Computed values

Crystal, Symmetry, Case, Functional, Remark, Result, expt.
Mn4Fe2GeSi, P-4m2, -1.2% biaxial strain in the (001) plane, MACE-MPA-0 (machine-learned potential), -, volume 11.2 Å³/atom, -
trigonal BaCu2GeS4, P3121, external pressure of 3 GPa, r²SCAN, -, volume 20.7 Å³/atom, BaCu2GeS4 (P31) at ambient pressure: volume = 21.65 Å³/atom (diffraction)
orthorhombic CaRuGa2, Pnma, "neutral vacant Ca site, Ca-rich", r²SCAN, -, unrelaxed formation energy 2.96 eV; change of net moment 0.0 μB, -
ScMg2Rh, P4mm, -, r²SCAN, -, reflectance (450 nm) 49 %; reflectance (550 nm) 49 %; reflectance (633 nm) 54 %; reflectance (650 nm) 55 %, -
tetragonal SrFeRhP2, I-4m2, -, r²SCAN, -, resistivity times mean free path along worst axis 46.3 ×10⁻¹⁶ Ω m², -
hexagonal Zr6FeP2, P-62m, -, r2SCAN + spin-orbit coupling, -, magnetic anisotropy constant 0.17 MJ/m³; magnetic anisotropy energy 0.18 meV per magnetic atom, -
BaSi4O9, P-6c2, "Si 2p core level, reference: silicon, in space group 227", r²SCAN, -, binding energy from the valence band top 100.42 eV; binding energy shift 1.63 eV; initial state part of the shift -0.75 eV; screening part of the shift 2.38 eV, -
P42/mnm GeO2(110) on Fdd2 Sr3As4(110), -, -, r2SCAN+rVV10 with HSE06 band edges, -, valence offset (film less substrate) -3.54 eV; conduction offset (film less substrate) -0.92 eV, -
cubic Tb4RhIn, F-43m, -, r²SCAN, -, elastic constant (C11) 109 GPa; elastic constant (C12) 43.7 GPa; elastic constant (C44) 32.5 GPa, -
triclinic K2SnSe3, P-1, at 300 kelvin, r2SCAN+rVV10, -, median free path (heat carriers) 10 nm; median speed (heat carriers) 1.4 km/s; median lifetime (heat carriers) 6.0 ps, -
"In0.4375Al0.0625Ga0.5P/Ge heterojunction, pseudomorphic on Ge(110)", -, -, HSE06 + spin-orbit coupling, this method failed a lab check: barrier for electrons, electron barrier from the first layer into the second -0.307 eV, -
NiAs-type PtBi, -, -, r²SCAN, -, absorption of a small sphere in water (400 to 700 nm) 17 μm²/μm³; absorption of a small sphere in water (700 to 1350 nm) 3.7 μm²/μm³, -
cubic ZrPd2Cd, Fm-3m, -, r²SCAN, -, wavelength (dip in reflectance) 660 nm; reflectance (dip in reflectance) 33 %, -
cubic VRuRhGa, F-43m, -, r2SCAN + spin-orbit coupling, -, "orbital moments (spins along a, V) -0.003 μB; orbital moments (spins along a, Ru) 0.015 μB; orbital moments (spins along a, Rh) -0.012 μB", -
Fr2MnCl6, Fm-3m, -, HISS, -, volume 32.3 Å³/atom, -
amorphous Tm2O3/3C-SiC interface, -, -, r2SCAN with hybrid band edges, a learned potential made the glass; this method failed its lab check; 4f levels left out, electron barrier 2.853 eV, -
ThCr2Si2-type LaCo2Si2, I4/mmm, (103) surface, r²SCAN, -, surface energy 1.40 J/m2, -
Ag2BiSbS2Cl4, Amm2, -, r2SCAN+D3(BJ), -, calculated band gap 1.12 eV, -
hexagonal Y5Sb4, P63/mcm, -, r2SCAN+rVV10, -, magnetisation 0.081 T; spin polarisation at Fermi level -40 %, -
orthorhombic Cs2Sn2Cl5I, Amm2, -, mBEEF, -, hole mass (harmonic mean over directions) 0.178 m_e, -
tetragonal Ti2Zr2O, P4/mmm, -, r²SCAN, -, lattice constant a 4.522 Å; lattice constant c 4.081 Å; density 5.854 g/cm³; mean distance to the nearest neighbour 2.330 Å; shortest distance from Zr to its first shell of neighbours 2.261 Å; longest distance from Zr to its first shell of neighbours 2.261 Å, -
alpha-BaZn2As2, Pnma, (101) surface, r²SCAN, may be polar, surface energy 0.71 J/m2, -
H8Co3P2O12, P21/c, -, r²SCAN, without LO-TO splitting, highest zone-center phonon frequency 3460 cm-1, -
tetragonal ZnMnF4, I41md, -, r2SCAN+U, -, largest altermagnetic splitting 0.23 eV; mean altermagnetic splitting 0.064 eV; lead of the best altermagnetic order over the best other 1.7 meV per magnetic atom, -
monoclinic Ba3Zn2Bi4, C2/m, -, r2SCAN+rVV10, -, unscreened plasma energy of free electrons 2.23 eV; least unscreened plasma energy over polarisations 1.34 eV; lowest plasmon 9.97 eV; sunlight absorbed by an opaque piece 55 %; daylight through a 10 nm film 26 %; width of hyperbolic range 0.00 eV, -
tetragonal Cr2In, I4/mmm, -, PBEsol, -, volume 14.1 Å³/atom, -
BeGeN2, I-42d, +0.8% biaxial strain in the (100) plane, PBEsol, without LO-TO splitting, highest zone-center phonon frequency 767 cm-1, -
tetragonal Mg2TaPt3, P4/mmm, -, HSE06, -, lowest optical phonon at the zone centre (negative if imaginary) 60.59 cm⁻¹, -
tetragonal Zr2N, P42/mnm, -, r²SCAN, -, phonon energy below which half of the resistivity at 77 K lies 21 meV, -
Cs2NaMoBr6, Fm-3m, -, r2SCAN+U+rVV10, -, electron density of states mass 0.85 m_e; effective density of conduction states at 300 K 2e+19 per cm³; distance to the next conduction band of its spin 0.28 eV; hole mass 2.4 m_e; hole density of states mass 3.3 m_e; effective density of valence states at 300 K 1.5e+20 per cm³, -
rhombohedral Ni2CrTi3(PO4)6, R3, -, r2SCAN+U, -, energy above hull 16 meV/atom; density 3.41 g/cm³, -
monoclinic Tl3Sm2TbS6, C2/m, -, r2SCAN+rVV10, -, mean electron effective mass 0.88 m_e, -